With DFT-PBEsol, we obtain for BeAg2PbS4 (I-42m) an atomic volume of 21.2 Å3/atom.
With DFT-PBEsol, we obtain for MgFeCl₆ (R3̄) (remark: doubtful) an atomic volume of 20.1 Å3/atom.
With DFT-r2SCAN, we obtain for BaCdSbF (P4/nmm) an atomic volume of 26.1 Å3/atom. Measurements on it find a volume of 25.53 Å³/atom (200 K, diffraction).
Calculations on Bi₂Si₂O₇ (C2/m) with DFT-HSE06 yield an atomic volume of 13.9 Å3/atom.
With DFT-r2SCAN, we obtain for Sc₄Fe (I4/m) an atomic volume of 21.0 Å3/atom.
With DFT-r2SCAN, we obtain for Pd₂SnSe₃ (P3̄m1) an atomic volume of 21.2 Å3/atom.
Calculations on YCoW₂O₈ (P1̄) with r2SCAN+U yield an atomic volume of 11.7 Å3/atom.
Calculations on SnPb₃Se₂Te₂ (Fmm2) with optB86b-vdW yield an atomic volume of 31.8 Å3/atom.
Calculations on HfNbRu₂ (P4/mmm) with DFT-r2SCAN yield an atomic volume of 16.3 Å3/atom.
Calculations on YNbGe (I4/mmm) with BEEF-vdW yield an atomic volume of 21.2 Å3/atom.
With DFT-r2SCAN, we obtain for GaSn₂Ge (I4̄2d) an atomic volume of 29.0 Å3/atom.
Calculations on HfMnSi (Pnma) with DFT-r2SCAN yield an atomic volume of 15.6 Å3/atom.
With HSE03, we obtain for ordered TiTaSi₀.₂₅Ge₀.₇₅ (Amm2) ((100)-plane biaxial strain: +2.4%) an atomic volume of 17.5 Å3/atom.
With DFT-r2SCAN, we obtain for hexagonal Mg2Ni (P6222) an atomic volume of 16.7 Å3/atom. In experiments on Mg2Ni (P6222), the volume is 17.25 Å³/atom (diffraction).
Calculations on C₄H₅BrClN₃ (P1̄) ((001)-plane biaxial strain: +1.5%) with HSE06+D3 yield an atomic volume of 12.4 Å3/atom. In the lab, unstrained C4H5BrClN3 (P-1) shows a volume of 11.97 Å³/atom (158 K, diffraction).
Calculations on chalcopyrite-type CuPN₂ (uniaxial strain ∥ [110]: +0.75%) with DFT-PBEsol yield an atomic volume of 9.5 Å3/atom.
With DFT-PBEsol, we obtain for LaSc2Ni (P4/mmm) an atomic volume of 21.7 Å3/atom.
Calculations on Mn₄ZnInC₂ (P6̄m2) with DFT-r2SCAN yield an atomic volume of 12.2 Å3/atom.
Calculations on V3ZnB8 (P6/mmm) with DFT-r2SCAN yield an atomic volume of 8.2 Å3/atom.
With DFT-r2SCAN, we obtain for TaMo₂Sn (P4/nmm) (non-spin-polarized) an atomic volume of 18.8 Å3/atom.
With DFT-HSE06, we obtain for ordered In₀.₇₅Al₀.₂₅P₀.₅As₀.₅ (P3m1) an atomic volume of 25.6 Å3/atom.
With MACE-MPA-0 (machine-learned potential), we obtain for CaCu3O4 (Cmmm) (-1% uniaxial strain along [010]) an atomic volume of 12.2 Å3/atom.
With DFT-r2SCAN, we obtain for YMg2Pt9 (R-3m) an atomic volume of 17.6 Å3/atom.
Calculations on C₉H₆CoN₈O₂ (C2) with r2SCAN+rVV10 yield an atomic volume of 10.4 Å3/atom.